{"compound": "Cs2SiP2", "space_group": "Ibam", "method": "hybrid DFT (HSE06)", "calculated energy band gap [eV]": 2.01}
{"compound": "cubic CdCsCl3", "space_group": "Pm-3m, cubic", "method": "GW (G0W0@PBE)", "calculated energy band gap [eV]": 3.53, "observed": "CdCsCl3 (P63/mmc): optical gap 4.75 eV (optical absorption)"}
{"compound": "Pb2LiCsCl6", "space_group": "P1, triclinic", "method": "hybrid DFT (HSE06)", "calculated energy band gap [eV]": 3.74}
{"compound": "Bi4Zn4CaSr", "space_group": "C2/m, monoclinic", "method": "hybrid DFT (HSE06)", "calculated energy band gap [eV]": 0.00}
{"compound": "GaSiO2N", "space_group": "C2/m, monoclinic", "method": "hybrid DFT (HSE06)", "calculated energy band gap [eV]": 5.07}
{"compound": "Al2Fe3", "space_group": "Fdd2, orthorhombic", "system": "-0.8% biaxial strain parallel to (010)", "method": "PBEsol+DMFT", "calculated energy band gap [eV]": 0.00}
{"compound": "Zr2Si", "space_group": "I4/mcm, tetragonal", "system": "+2.4% uniaxial deformation along [110]", "method": "DFT (r2SCAN)", "calculated energy band gap [eV]": 0.00, "observed": "unstrained Zr2Si (tetragonal, I4/mcm): band gap 0 eV (metallic, no gap)"}
{"compound": "GaCu3Mg4", "space_group": "P4/mmm, tetragonal", "method": "r²SCAN+SOC", "calculated energy band gap [eV]": 0.00}